DFT results

compound & space group & theory & remark & result & expt. \\
\hline
PdCsF₃ & Pm3̄m & r²SCAN & - & Néel transition temperature 838 K; mean-field ordering temperature 1250 K; paramagnetic Curie–Weiss temperature -1560 K; magnon bandwidth 350 meV; maximum spin-wave velocity 120 km/s & - \\
HfCr₂CaO₆ & R3 & r2SCAN+U & - & Néel transition temperature 65 K; mean-field ordering temperature 92 K; paramagnetic Curie–Weiss temperature -34 K; magnon bandwidth 17 meV; maximum spin-wave velocity 4.3 km/s & - \\
CoTiSi & P6̄2m & r²SCAN & - & Néel transition temperature 285 K; mean-field ordering temperature 408 K; paramagnetic Curie–Weiss temperature 73 K; magnon bandwidth 396 meV; maximum spin-wave velocity 81 km/s; slowest magnon speed 44 km/s & - \\
TiVSn & I4/mmm & r²SCAN & The state that began with all its spins parallel has lost its moments, and lies 75 meV per spin above this order in r2SCAN, which is far less than parallel spins do in the model. So its spins don't follow the model, and none of these values can be relied on & Néel transition temperature 599 K; mean-field ordering temperature 1160 K; paramagnetic Curie–Weiss temperature -1720 K & - \\
Cr₃InMg₂S₈ & R3̄m & r²SCAN & - & Néel transition temperature 100 K; mean-field ordering temperature 169 K; paramagnetic Curie–Weiss temperature 117 K; magnon bandwidth 47 meV; maximum spin-wave velocity 4.1 km/s; slowest magnon speed 3.4 km/s & - \\
ferberite (WFeO₄) & P2/c & r2SCAN+U & - & Néel transition temperature 27 K; mean-field ordering temperature 39 K; paramagnetic Curie–Weiss temperature -3.1 K; magnon bandwidth 8.4 meV; maximum spin-wave velocity 2.1 km/s; slowest magnon speed 0.69 km/s & Néel temperature 75 K (roughly, by magnetic measurements, on a single crystal) \\
OsTl₂KBr₈ & P2/m & r2SCAN+rVV10 & - & Néel transition temperature 122 K; mean-field ordering temperature 298 K; paramagnetic Curie–Weiss temperature -298 K; magnon bandwidth 62 meV; maximum spin-wave velocity 60 km/s & - \\
Cu2O3 & R-3c & r²SCAN & - & Néel transition temperature 410 K; mean-field ordering temperature 508 K; paramagnetic Curie–Weiss temperature -269 K & - \\
6H-MnCsF₃ & - & r2SCAN+U & - & Néel transition temperature 42 K; mean-field ordering temperature 69 K; paramagnetic Curie–Weiss temperature -70 K; magnon bandwidth 9.3 meV; maximum spin-wave velocity 1.9 km/s; slowest magnon speed 1.4 km/s & Néel temperature 53.5 K, Curie-Weiss temperature -91 K \\
Pb2Ni(PO4)2 & P21/c & r2SCAN+U & - & Néel transition temperature 2.1 K; mean-field ordering temperature 4.3 K; paramagnetic Curie–Weiss temperature -4.1 K; magnon bandwidth 1.3 meV; maximum spin-wave velocity 0.72 km/s; slowest magnon speed 0.21 km/s & - \\
CsGdCl4 & P-1 & r2SCAN+rVV10 & - & Néel transition temperature 0.53 K; mean-field ordering temperature 2.3 K; paramagnetic Curie–Weiss temperature -0.42 K; magnon bandwidth 0.21 meV; maximum spin-wave velocity 0.065 km/s; slowest magnon speed 0.01 km/s & - \\
WCoMg₂O₆ & P2₁/c & r2SCAN+U & - & Néel transition temperature 15 K; mean-field ordering temperature 21 K; paramagnetic Curie–Weiss temperature -27 K; magnon bandwidth 4.1 meV; maximum spin-wave velocity 2.7 km/s; slowest magnon speed 2.0 km/s & - \\
Mn3CrO6 & P1 & r2SCAN+U & - & Néel transition temperature 174 K; mean-field ordering temperature 273 K; paramagnetic Curie–Weiss temperature 118 K; magnon bandwidth 72 meV & - \\
Fe₂SrO₄ & P2₁/c & r²SCAN & - & Néel transition temperature 848 K; mean-field ordering temperature 1410 K; paramagnetic Curie–Weiss temperature -1330 K & - \\
FeAgLaCaO₆ & Pc & r2SCAN+U & - & Néel transition temperature 14 K; mean-field ordering temperature 28 K; paramagnetic Curie–Weiss temperature -41 K; magnon bandwidth 4.5 meV; maximum spin-wave velocity 3.5 km/s; slowest magnon speed 0.72 km/s & - \\
Ag₃SrF₆ & Cmmm & r²SCAN & - & Néel transition temperature 8.5 K; mean-field ordering temperature 11 K; paramagnetic Curie–Weiss temperature 0.27 K; magnon bandwidth 10 meV; maximum spin-wave velocity 3.8 km/s; slowest magnon speed 0.93 km/s & - \\
C₃₂H₃₀Mn₂N₂O₁₀ & P1̄ & r2SCAN+rVV10 & - & Néel transition temperature 1.1 K; mean-field ordering temperature 4.8 K; paramagnetic Curie–Weiss temperature -4.8 K; magnon bandwidth 0.46 meV; maximum spin-wave velocity 0.25 km/s & - \\
Al₂CuIr₂FeTi₂ & P4̄m2 & r²SCAN & - & Néel transition temperature 496 K; mean-field ordering temperature 640 K; paramagnetic Curie–Weiss temperature 182 K; magnon bandwidth 477 meV; maximum spin-wave velocity 83 km/s & - \\
Ga₃FeCa₄O₁₀ & P2₁/c & r²SCAN & - & Néel transition temperature 51 K; mean-field ordering temperature 114 K; paramagnetic Curie–Weiss temperature -108 K; magnon bandwidth 12 meV; maximum spin-wave velocity 7.2 km/s & - \\
FeTlRb₂O₄ & I4̄ & r2SCAN+U & - & Néel transition temperature 24 K; mean-field ordering temperature 36 K; paramagnetic Curie–Weiss temperature -70 K; magnon bandwidth 5.5 meV; maximum spin-wave velocity 3.3 km/s; slowest magnon speed 1.5 km/s & - \\
Fe₂HBr₆ & P1̄ & r2SCAN+U+rVV10 & - & Néel transition temperature 32 K; mean-field ordering temperature 101 K; paramagnetic Curie–Weiss temperature -120 K; magnon bandwidth 12 meV; maximum spin-wave velocity 5.1 km/s; slowest magnon speed 1.6 km/s & - \\
CrCu₂Te₄ & P4̄2m & r²SCAN & - & Néel transition temperature 357 K; mean-field ordering temperature 464 K; paramagnetic Curie–Weiss temperature -690 K; magnon bandwidth 135 meV; slowest magnon speed 61 km/s & - \\
SrNbP₂O₈ & C2/m & r²SCAN & - & Néel transition temperature 6.4 K; mean-field ordering temperature 39 K; paramagnetic Curie–Weiss temperature -38 K & - \\
Co₂Nb₂Mg & P4/mbm & r²SCAN & - & Néel transition temperature 314 K; mean-field ordering temperature 410 K & - \\